Simulation summary

Formula & Symmetry & Method & Average volume per atom [Å3/atom] & observed \\
\hline
PaLaSr₂As₄ & P2/m, monoclinic & r2SCAN+rVV10 & 28.8 & - \\
KAg2SbS3 & P-1 & r2SCAN+D3 & 24.2 & volume 24.70 Å³/atom (293 K, diffraction) \\
BaAlAgGe2 & I-4m2 & PET-OMAD-S (machine-learned potential) & 21.9 & - \\
wurtzite-stannite Cu2CdGeS4 & Pmn21 & r²SCAN & 19.8 & volume 19.85 Å³/atom (diffraction) \\